[r2SCAN, of the electrons alone, at long wavelengths] CsBi2ClF6 (space group Pnnm, #58): optical birefringence = 0.163, refractive index = 1.753
[WC] zinc-blende BP (space group F-43m): effective mass of electrons = 0.31 mₑ; vs experiment: electron mass 0.67 m_e (zincblende, 300 K)
[PET-OMAD-S (machine-learned potential)] Al2GaP2As (space group I-4m2) (remark: without LO-TO splitting): highest-frequency Γ mode without LO–TO splitting = 431 cm-1
[PBEsol0] 2H-SiC (space group P6_3mc, #186), ε_biax = -0.8% in the (0001) plane: theoretical smallest direct gap = 5.881 eV; vs experiment: unstrained SiC (3C, F-43m): smallest direct gap 5.8 eV (X5v-X1c critical point transition, assigned with band calculation, reflectivity)
[HSE] GdBi2O4Br (space group P4/mmm, #123): theoretical direct gap E_g^dir = 2.89 eV, theoretical density = 8.45 g cm⁻³
[r²SCAN] SrCdIn (space group Pnma): magnetic moment per atom = 0.00 μ_B/atom
[GGA-PBEsol] rock-salt PbTe: theoretical density = 8.341 g cm⁻³, mean nearest-neighbour (NN) spacing = 3.218 Å, lattice parameter along the a axis = 6.436 Å, average Pb-site bond length (6 nearest neighbors) = 3.218 Å; vs experiment: density 8.16 g/cm³ (given as specific gravity), a = 6.462 Å (cubic, 299 K)
[GFN1-xTB (tight binding)] c-BAs, ε_biax = +1.2% in the (110) plane: volume = 13.3 A^3/atom; vs experiment: unstrained BAs (F-43m): volume 13.63 Å³/atom (diffraction)
[HSE] PbMgF4 (space group Cmc21): theoretical direct gap E_g^dir = 6.49 eV
[r²SCAN] SrCaHf2O6 (space group R3, #146): volume = 13.4 A^3/atom
[r2SCAN+rVV10] Na3TaBr2F6 (space group P-1, #2): theoretical density = 3.70 g cm⁻³, cohesive energy = 4.56 eV per atom
[PBE barriers and bonds in kinetic Monte Carlo] Rh(100) exposed to Pd at a flux of 0.05 ML/s at 410 K: log10 of the island density in cm⁻² = 12.51, uncovered fraction of the seed surface after depositing 1 ML = 16.8 %
[r²SCAN] Li4Cu3AlP4 (space group P-43m, #215): width of the transparency window above the lowest plasmon = 0.78 eV, bandwidth of hyperbolic dispersion = 0.00 eV, metric chroma (C*) = 23, CIE 1976 lightness (L*) = 36, a* (redness/greenness) = -6, CIELAB b* = -23
[r²SCAN] LuMnCoB2 (space group I-4m2, #119): theoretical density = 9.25 g cm⁻³, cohesive energy = 5.40 eV per atom, DOS at the Fermi level = 0.40 per eV per atom
[GGA-PBE] L21 MnRu2Si: magnetic moment per atom = 0.75 μ_B/atom
[GGA-PBEsol] ZrTaB2 (space group P4/mmm, #123), same cell size and shape as ZrTaC2: electrical resistivity at 300 K = 4.5 μΩ-cm